Simulation summary

When rock-salt SrS (+1% [001] uniaxial strain) is calculated with GW (G₀W₀@PBE), the calculated smallest direct gap is 4.407 eV. As measured, unstrained SrS (NaCl type, Fm-3m) has a smallest direct gap of 4.83 eV (single crystal, 2 K, direct gap at X point).
We ran r²SCAN on hcp Cd (shear strain of +3% between the [0001] and [11-20] directions) (remark: without LO-TO splitting) and found that its highest phonon wavenumber at q = 0 (without LO–TO splitting) is 91 cm⁻¹.
We ran r2SCAN+rVV10 on Li₄TiS₄ in P4₂/nmc and found that its density is 1.90 g/cm^3, its E_hull (compound itself excluded from the hull) is 52 meV per atom and its cohesive energy Ec is 4.13 eV/atom.
We ran r²SCAN on KMg(CO₃)(HCO₃) in P1 and found that its density is 2.27 g/cm^3, its E_hull (compound itself excluded from the hull) is 73 meV per atom and its cohesive energy Ec is 5.20 eV/atom.
When Cd₄HgTe₂Se₃ in Cm is calculated with rSCAN (remark: doubtful: it includes the strain energy of another functional's geometry), the formation energy per atom is -0.56 eV/atom.
We ran PET-MAD-S 1.6 (machine-learned potential) on TiMoN2 in Imm2 and found that its formation energy per atom is -1.24 eV/atom.
When α-HgI2 in P42/nmc is calculated with HSE, the calculated minimum direct band gap is 2.05 eV. When it is measured, the band gap is 2.1 eV (tetragonal (red), single crystal).
We ran r²SCAN on epsilon-Cu₃Sb and found that its cell volume per atom is 14.6 Å^3/atom.
We ran r²SCAN on CsLiY₂O₄ in P2/m and found that its magnetic moment per atom is 0.00 μB/atom.
When NaBF₄ in I-42m is calculated with HSE, the magnetic moment per atom is 0.00 μB/atom.
When Cs2FBr in Fm-3m is calculated with r²SCAN, the calculated smallest direct gap is 5.530 eV.
We ran PET-OMat-S (machine-learned potential) on IrCuAl2 in P4/mmm and found that its lowest zone-centre optic mode frequency (negative when imaginary) is 111.8 cm⁻¹.
When the (11-20) face of WMoN₂ in P3m1 (film 5.8 angstroms in thickness) is calculated with GGA-PBEsol, the surface formation energy is 1.57 J/m².
When Ba₄N₂ClF in R-3m is calculated with PBEsol, harmonic, the highest phonon frequency calculated with PBEsol is 420 cm⁻¹, the PBEsol frequency of the most unstable phonon mode (negative, or 0 if no mode is unstable) is 0 cm⁻¹, the PBEsol frequency of the lowest zone-center optical mode (imaginary shown as negative) is 22 cm⁻¹, the phonon band centre of the Ba sublattice (DFT-PBEsol) is 88 cm⁻¹ and the one-dimensional root mean square displacement of barium atoms at 298 K (PBEsol) is 0.111 angstrom.
When alpha-Ta₂C (at 6 gigapascals) is calculated with GGA-PBEsol, the change in cell volume is -2.078 %.
We ran GGA-PBE on MnP-type ZrTe and found that its density is 7.35 g/cm^3, its E_hull (compound itself excluded from the hull) is 27 meV per atom, its cohesive energy Ec is 5.19 eV/atom and its density of states at the Fermi energy is 0.43 per eV per atom.
When Cd₂BeO₃ in Cmc2₁ is calculated with a calculation of effective masses (r2SCAN on HSE06's structure, without spin-orbit coupling), the average effective mass of holes is 1.62 m0, the DOS effective mass of electrons mde is 0.26 m0, the electron effective mass in the lightest direction is 0.25 m0, the m*e along the heaviest axis is 0.31 m0, the splitting between the lowest and next conduction bands at the conduction band minimum is 4.01 eV and the valence-band DOS effective mass is 3.81 m0.
We ran r²SCAN on KLuP₂S₆ in Fdd2 and found that its cell volume per atom is 29.6 Å^3/atom.
When β-InGaO₃ is calculated with r2SCAN+rVV10, the magnetic moment per atom is 0.00 μB/atom.
We ran MACE-MPA-0 (machine-learned potential) on a neutral In vacancy in InGaN2 in P-4m2 (32-atom cell, from the pure elements) and found that its ΔEf is 5.00 eV.
We ran r2SCAN+rVV10 on HgF₂ in Pnma and found that its G is 23 GPa and its modulus of elasticity in tension is 65 GPa.
When Li(NH3)Cl in Cmc21 is calculated with HSE, the calculated bandgap is 6.44 eV.
When Li5NBr2 in Immm is calculated with HSE, the calculated bandgap is 3.38 eV.
We ran r2SCAN+rVV10 on NaNbBr2Cl6 in P-1 and found that its formation energy per atom is -1.34 eV/atom.
We ran GGA-PBEsol on Cd₂MgS₂Se in I-4m2 and found that its lowest zone-centre optic mode frequency (negative when imaginary) is 43.86 cm⁻¹, its isotropic average of the lattice thermal conductivity tensor at 300 K is 6.602 W m⁻¹ K⁻¹, its lattice thermal conductivity κ⊥ (normal to c) at 300 K is 7.340 W m⁻¹ K⁻¹ and its mean κ_lat of the monoisotopic crystal at T = 300 K is 6.764 W m⁻¹ K⁻¹.
We ran r²SCAN on NaPtZn in P4/nmm and found that its calculated bandgap is 0.00 eV.
We ran r2SCAN+rVV10 on AlPO4 in R-3m and found that its cell volume per atom is 14.8 Å^3/atom. Experiment gives AlPO4 (P3121) a volume of 12.89 Å³/atom (diffraction).
When BN in P-6m2 (ε_biax = -3% in the (0001) plane) is calculated with LDA, the energy relative to the unstrained structure is 59.82 meV per atom and the average in-plane stress (σxx + σyy)/2 (tensile > 0) is -39.56 GPa.
We ran GGA-PBEsol on NbZn₂Ga in P4/mmm and found that its phonon-limited resistivity along the most conductive direction at 300 K is 6.67 μΩ cm, its ρ_max/ρ_min over crystal directions is 1.11, its phonon-limited electrical resistivity at 77 K from the Ziman formula is 0.87 μΩ cm, its temperature coefficient of resistivity (TCR) due to electron-phonon scattering at 300 K is 0.37 % per K, its electron mean free time in the Drude model at 300 K is 28.3 fs and its unscreened plasma energy ħω_p calculated with the PBEsol functional is 5.01 eV.
We ran HSE on KTlTe₃ in Imm2 and found that its calculated bandgap is 1.08 eV.
We ran r²SCAN on La2Be2TiO7 in P-421m and found that its calculated minimum direct band gap is 4.23 eV.
We ran r²SCAN on H₅As₂PO₁₀ in P-1 and found that its CBM effective mass is 0.56 m0.